DFT results

## CsPoF5 [P4mm]
r²SCAN results
formation energy: -2.55 eV/atom

## TlLaS2 [R-3m]
HSE results
computed min. direct gap: 3.20 eV
computed energy gap including spin-orbit interaction: 2.60 eV

## Zr4RhAs [I422]
GGA-PBEsol results
Allen–Dynes logarithmic average frequency: 13.9 meV
defect-free London length λ_L: 87 nm
clean-limit coherence length: 175 nm
Fermi-surface variation of the superconducting energy gap Δ: 32 %
electron–phonon coupling constant times mean square phonon energy: 133 meV²

## rhombohedral lead zirconate [R3c], compare: mixture
RPBE against the same mixture results
RPBE reaction energy for formation from the competing phases: 27 meV per atom

## BaSbO3 [R-3], gap: HSE06, wavelength: 589, thickness: 500
r2SCAN+rVV10 with independent particles and HSE06's gap results
high-frequency dielectric constant ε_∞ in the independent-particle approximation: 5.58

## UMnSbN [P4/nmm]
r2SCAN+rVV10 results
total magnetic moment per atom: 0.00 μB/atom

## TaTiC2 [P-4m2]
GGA-PBE results
formation energy: -0.22 eV/atom

## Th2O2SeS [P4/nmm]
r²SCAN results
formation energy: -3.29 eV/atom

## GaAs grown in a hydrogen ambient (10^−1 bar, 900 °C, anion share 0.5) with Zn at a doping level of 10^17.85 cm⁻³ and given a post-growth anneal at 400 °C
VASP (PBEsol with hybrid band edges) results
log₁₀(p/cm⁻³): 17.78
log10(compensating charge concentration [cm^-3]): 14.84
base-10 logarithm of the equilibrium solubility in cm⁻³: 20.10
dopant supersaturation: -1.05 eV

## MnOsAs [P-62m]
GGA-PBE results
mass density: 11.85 g/cc
energy relative to competing phases: 276 meV per atom
cohesive energy per atom: 4.98 eV/atom
N(E_F): 0.51 per eV per atom

## layered perovskite KLaTiO4, (001) plane strained biaxially by +1.6%
GGA-PBEsol results
strain energy: 3.498 meV per atom
direction-averaged in-plane stress σ_ip (positive for tension): 2.627 GPa

## AgSnF7 [Cm]
r²SCAN results
mass density: 4.25 g/cc
energy relative to competing phases: 99 meV per atom
cohesive energy per atom: 3.24 eV/atom

## RhSbTe [Pmn21]
r²SCAN results
average volume per atom: 23.1 Å^3/atom

## SrGaSiH [P3m1], (0001) plane strained biaxially by +1%
GGA-PBEsol results
G_H: 44.23 GPa
VRH-averaged elastic modulus E: 103.3 GPa
stiffness matrix element C11: 145.1 GPa
stiffness matrix element C12: 30.30 GPa
stiffness matrix element C13: 22.87 GPa

## half-Heusler hafnium nickel tin, (001)-plane biaxial strain: +3.6%, cell clamped out of plane
LDA results
computed bandgap: 0.23 eV
measured: HfNiSn (F-43m): band gap = 0.49 eV (roughly, above 200 K, from the activation of conduction, on a single crystal)

## CsPt2Zn2 [I4/mmm]
r2SCAN+rVV10 results
total magnetic moment per atom: 0.00 μB/atom

## RuNbN2 [P-3m1], on the lattice of TaNbN2
LDA results
near-Fermi-level density of states (DOS, window half-width ≈ 0.2 eV): 0.798 states/eV per atom

## bcc tantalum(110), thickness t = 4.6 Å
optB88-vdW results
workfunction: 4.97 eV
measured: work function = 4.8 eV (bcc, single crystal, (110) face, thermionic emission)

## SrLa3Cd2 [P4/mmm]
r²SCAN results
mass density: 6.03 g/cc
cohesive energy per atom: 2.86 eV/atom
N(E_F): 0.988 per eV per atom

## SrRh2 [Fd-3m]
GGA-PBEsol results
average volume per atom: 18.4 Å^3/atom

## lithium arsenide (Li3As) [P63/mmc]
PBE+D3(BJ) results
electron effective mass m*: 0.29 m0

## Cs2Se2O5 [C2/c]
r²SCAN results
average volume per atom: 23.1 Å^3/atom

## PtGeTe [P213], temperature: 300
Boltzmann equation in PET-MAD (on a structure that the potential relaxed and DFT didn't) results
directionally averaged lattice contribution to the thermal conductivity at 300 K (MLFF + BTE): 16.10 W/m·K
maximum directional lattice thermal conductivity κ_lat at T = 300 K (BTE with MLIP force constants): 16.10 W/m·K
κ_L along the lowest-κ direction at 300 K (MLIP, BTE): 16.1 W/m·K
ratio of κ_L along the most conductive direction to that along the least conductive at 300 K (Boltzmann transport, ML interatomic potential): 1.00
directionally averaged lattice thermal conductivity κ_L of the isotopically pure crystal at 300 K from the phonon BTE with an ML potential: 16.50 W/m·K
MLIP-BTE average phonon linewidth normalized by frequency at 300 K: 0.3 %

## YCuAs2 [P4/nmm]
LDA results
near-Fermi-level density of states (DOS, window half-width ≈ 0.2 eV): 0.250 states/eV per atom